Simulation summary

With r2SCAN+SOC, we obtain for tantalum manganese boride (Ta2MnB2) (space group Immm) an anisotropy constant K of 3.80 MJ/m³ and an E_MCA of 1.3 meV per magnetic atom. Calculations on KAg2SbSe4 (space group I-42m) with r2SCAN-L yield a formation energy from the elements of -0.43 eV per atom. Calculations on InGeS3 (space group P-31m) with r2SCAN+D3(BJ) yield a formation energy from the elements of -0.60 eV per atom. Calculations on Sr3InO (space group Pm-3m) (-2% biaxial strain in the (001) plane) with revTPSS yield an atomic volume of 27.7 Å³/atom. Calculations on gallium tantalum oxide (GaTaO4) (space group Pnc2) with r2SCAN (remark: signs depend on the cell's orientation) yield a piezoelectric strain coefficient d15 of -16.9 pC/N, a piezoelectric strain coefficient d24 of 19.8 pC/N, a piezoelectric strain coefficient d31 of -1.5 pC/N, a piezoelectric strain coefficient d32 of 1.9 pC/N and a piezoelectric strain coefficient d33 of -1.4 pC/N. Calculations on potassium thallium beryllium fluoride (K3TlBe2F8) (space group P-3m1) with r2SCAN shifted to the HSE06 gap yield an energy at which direct absorption first reaches 1 per micrometre of 5.81 eV, a computed absorption edge offset above Eg of 0.02 eV, an energy at which direct absorption first reaches 10 per micrometre of 5.84 eV, an α at 589 nm (direct transitions only) of 0.00 per μm and an ideal solar cell efficiency for a 0.5 μm thick absorber with direct absorption only of 0.0 %. Calculations on Zr2Ti2MoC4 (space group Cm) with PBEsol yield an atomic volume of 12.2 Å³/atom. With r2SCAN with HSE06 band edges, we obtain for S_F in Ruddlesden-Popper K3Zn2F7 (Wyckoff site 4e at 0, 0, 0.31, growth conditions giving the lowest defect formation energy) (remark: further charges may be stable) a formation energy with the Fermi level at midgap of 2.49 eV. With HSE06, we obtain for Hg4CdAs2I4 (space group P21) a computed Eg^dir of 1.63 eV, a computed band gap including spin-orbit coupling of 1.48 eV and a computed smallest direct gap including spin–orbit coupling (SOC) of 1.48 eV. With r2SCAN, we obtain for potassium actinium plutonium oxide (K4AcPu3O12) (space group I4/mmm) an effective density of states in the valence band at 300 K of 2.8e+20 cm⁻³, a splitting between the top valence band and the next same-spin band of 0.27 eV and an energy spacing ΔE between the α- and β-spin valence-band tops of 1.36 eV. With vdW-DF3-opt2, we obtain for dysprosium copper germanide (DyCuGe) (space group P6_3mc) an a-axis length of 4.234 Å and a unit-cell parameter c of 7.149 Å. In experiments on it, a = 4.231, c = 7.179 Å (polycrystal, 300 K, powder XRD). Calculations on MgNi2Ga2 (space group P4/mbm) with r2SCAN yield an average net Bader charge per Mg atom of 1.56 e, an average net Bader charge per Ni atom of -0.69 e and an average net Bader charge per Ga atom of -0.10 e. Calculations on zinc iron tin oxide (ZnFeSnO4) (space group P4_122) with r2SCAN+U yield a maximum spin moment within an atomic sphere of 3.34 μ_B, a mean spin-splitting energy over the uppermost 1 eV of the occupied bands of 0.003 eV, an avg. spin splitting (CBM to CBM + 1 eV) of 0.003 eV and a min E(other magnetic orders) − min E(altermagnetic orders) of -0.3 meV per magnetic atom. With r2SCAN, we obtain for barium zinc iridium oxide (Ba4ZnIr3O12) (space group R-3m) a ρ × λ (worst axis) of 99.3 ×10⁻¹⁶ Ω m². With r2SCAN, we obtain for the Ba-Sr-Ca compound Ba12SrCa6 (space group R-3) a convex hull distance ΔE_hull of 26 meV/atom, an atomization energy per atom of 2.02 eV per atom and a crystallographic density Dx of 2.96 g cm⁻³. With r2SCAN shifted to the HSE06 gap, we obtain for PmTbS3 (space group Pnma) a n (E ∥ a, λ = 589 nm) of 2.84, a real part of the refractive index for E ∥ b at 589 nm of 2.87 and a real part of the refractive index for E ∥ c at 589 nm of 2.87.